Simulation summary

Calculations on CrNi₂Rh (space group F222) ((001) plane strained biaxially by +1.2%) with PBEsol (remark: doubtful: it relaxed to a cell whose proportions differ from the given one's by over 8%) yield a V/N of 11.6 Å³/atom. Calculations on CuF₂I₂Tl₂ (space group P1̄) with r2SCAN+U+rVV10 yield an electric field gradient Vzz at I of 26.2 ×10²¹ V/m², an EFG asymmetry parameter η at the I site of 0.29, a magnitude of the I quadrupole coupling constant of 435 MHz, an I NQR frequency ν_NQR (highest line) of 128 MHz, an electric field gradient Vzz at F of 10.0 ×10²¹ V/m² and an EFG asymmetry parameter η at the F site of 0.22. With LDA, we obtain for As_Ge in GeSb₄Se₄ (space group P3̄m1) (on 1 of 4 sublattice sites) (remark: doubtful: it includes the strain energy of another functional's geometry) a substitutional energy of 0.97 eV. Calculations on B in place of Ge or Si at the interface of NiSi0.5Ge0.5(010) on Si0.5Ge0.5(001) (0.81×10¹⁴ per cm²) with r2SCAN (remark: an idealized interface; this method failed its lab check) yield an E_seg (relative to bulk Si₀.₅Ge₀.₅) of -0.84 eV and an E_seg (relative to bulk NiSi₀.₅Ge₀.₅) of -0.96 eV. Calculations on CaCo4O8 (space group C2/m) with HSE06 yield a calculated band gap Eg of 2.44 eV. Calculations on Ba2Mg2B2TeO10 (space group Cmce) with r2SCAN yield a Fröhlich coupling constant α for electrons of 2.89, an Eb (electron polaron) of 168 meV, a polaronic electron mass of 1.2 mₑ, a Fröhlich polaron coupling constant for holes of 8.53 and a mean longitudinal optical phonon energy of 56 meV. In experiments on GaLiS2 (Pna21), the band gap is 4.15 eV (orthorhombic Pna21, single crystal, optical absorption). Calculations on orthorhombic GaLiS₂ with PBE0 yield a calculated band gap Eg of 4.94 eV. Calculations on TaTiPd2Cu2Al2 (space group P-4m2) with PET-MAD-S 1.6 (machine-learned potential) yield a modulus of rigidity (Hill average) of 51.83 GPa, a Hill Young's modulus EH of 140.4 GPa, a c11 of 252.4 GPa, a c12 of 82.22 GPa, a c13 of 145.5 GPa and a c33 of 198.4 GPa. With r2SCAN+U and HSE06, we obtain for Mn4OF6 (space group P42/nmc) a max. polar LO freq. of 556 1/cm. Calculations on Gd₂Te₃ (space group Pnma) with r2SCAN+rVV10 yield a Gd 5d electron count per atom (filled states) of 2.0, a Gd 4f electron count per atom (filled states) of 7.1, a VBM-referenced center of mass of the occupied Gd 4f partial DOS of -5.57 eV, a Te 5s electron count per atom (filled states) of 1.7, a VBM-referenced center of mass of the occupied Te 5s partial DOS of -10.84 eV and a Te 5p electron count per atom (filled states) of 4.5. Calculations on Al₇Ba₂In (space group P4̄m2) with r2SCAN yield a bulk modulus B of 52 GPa. With r2SCAN, we obtain for OSc₃ (space group P6₃/mcm) a bulk modulus B of 87 GPa. With r2SCAN, we obtain for InTi₂Zn (space group P4/mmm) a V/N of 17.1 Å³/atom. With SevenNet-0 (machine-learned potential), we obtain for Cu₅Ge (space group R32) ((0001) plane strained biaxially by +2.4%) a V/N of 12.7 Å³/atom. With r2SCAN, we obtain for Li5InCl8 (space group F-43m) an energy offset between the first and second valence bands of 0.00 eV. Calculations on NdO₂Rb (space group R3̄m) with r2SCAN yield a ratio of bulk to shear moduli (K/G) of 1.78, a P-wave velocity VP of 4.85 km/s, a S-wave velocity VS of 2.75 km/s, a mean sound velocity vm of 3.06 km/s, a θD of 342 K and a κ_min of 0.81 W m⁻¹ K⁻¹. With r2SCAN, we obtain for BiCCaY₂ (space group P4/mmm) an imaginary part of the interband dielectric function at 3 eV of 11 and an imaginary part of the interband dielectric function at 5 eV of 9.5. Calculations on AlOSc₃ (space group Pm3̄m) (spin-orbit: if heavy) with r2SCAN yield a logarithmic average phonon frequency ω_log in r2SCAN, including any spin-orbit correction of 25.2 meV, a defect-free London length λL calculated with r2SCAN, including the spin-orbit correction if any of 63 nm, a ξ0 (clean limit, r2SCAN + any SOC correction) of 684 nm and a λep⟨(ħω)²⟩ in r²SCAN, including any correction for spin–orbit coupling of 368 meV². With SevenNet-l3i5 (machine-learned potential), we obtain for Al₂CoHf₂Ir₂Ni (space group P4̄m2) (remark: doubtful: it relaxed to a cell whose proportions differ from the given one's by over 8%) a V/N of 15.0 Å³/atom. With r2SCAN, we obtain for Fe₃In (space group Pm3̄m) a V/N of 13.9 Å³/atom. Calculations on FeTa3N6 (space group Pna21) with r2SCAN yield a theoretical density of 9.70 g/cm^3, an energy above the lowest-energy combination of other phases of 100 meV/atom and a cohesive energy of 6.68 eV/atom. Calculations on Hᵢ in vacancy-ordered double perovskite Cs₂I₆Te with r2SCAN+rVV10 with HSE06 band edges (remark: further charges may be stable) yield an unpaired-electron count n_unp at a net charge of +1 of 0.00 and an unpaired-electron count n_unp at a net charge of 0 of 1. Calculations on BiSb₃Ti₂ (space group Fmm2) with r2SCAN yield a 11 component of the elastic stiffness tensor in Voigt notation of 137 GPa, a 12 component of the elastic stiffness tensor in Voigt notation of 55.3 GPa, a 13 component of the elastic stiffness tensor in Voigt notation of 57.7 GPa, a 22 component of the elastic stiffness tensor in Voigt notation of 169 GPa, a 23 component of the elastic stiffness tensor in Voigt notation of 53.7 GPa and a 33 component of the elastic stiffness tensor in Voigt notation of 179 GPa. Calculations on V_Sr× in AcRhSr (space group Pmmn) with r2SCAN yield a net magnetic moment of the vacancy supercell relative to the pristine supercell of 0.00 μB. With PET-MAD-S 1.6+D3(BJ) (machine-learned potential), we obtain for BrFILa (space group R3m) a min. optical phonon freq. at Γ (imag. as negative) of 72.75 1/cm. With Stillinger-Weber (force field), we obtain for HgSeTe₂Zn₂ (space group Imm2) (-0.5% uniaxial strain parallel to [010]) a min. optical phonon freq. at Γ (imag. as negative) of 55.12 1/cm. Calculations on Zn2GeSiAs4 (space group I-4) with HSE06 + spin-orbit coupling yield an undoped electrical conductivity over relaxation time along the a axis at 900 K of 0.0015 ×10¹⁸ per Ω m s and an undoped electrical conductivity over relaxation time along the c axis at 900 K of 0.0016 ×10¹⁸ per Ω m s. With r2SCAN with HSE06 band edges, we obtain for F_O in O₄PbU (space group Pbcm) (atomic position 8e: 0.3, 0.09, 0.58) a luminescence band width at room temperature for capture of a hole by the defect with charge 0 of 0.62 eV. With r2SCAN+rVV10, we obtain for cubic Pd₃Sn (111) on top of rhombohedral Sb₂Te₃ (0001) a smallest cross-interface atomic separation of 2.64 Å and a dipole-induced potential shift at the interface of 0.338 eV. Calculations on La₃N₂ (space group P3̄m1) with r2SCAN+rVV10 yield a saturation magnetisation μ_0M_s of 0.073 T and a spin polarization of the density of states at the Fermi level of -17 %. With r2SCAN+U, we obtain for MnO₉Se₃ (space group Cc) a Bader partial charge averaged over Mn sites of 1.67 e, a Bader partial charge averaged over Se sites of 2.62 e and a Bader partial charge averaged over O sites of -1.06 e. Measurements on ClHg (I4/mmm) find a = 4.478, c = 10.91 Å (calomel, 299 K, X-ray diffraction). Calculations on calomel (ClHg) with AM05 yield a unit-cell edge length a of 4.679 Å and a unit-cell edge length c of 10.908 Å.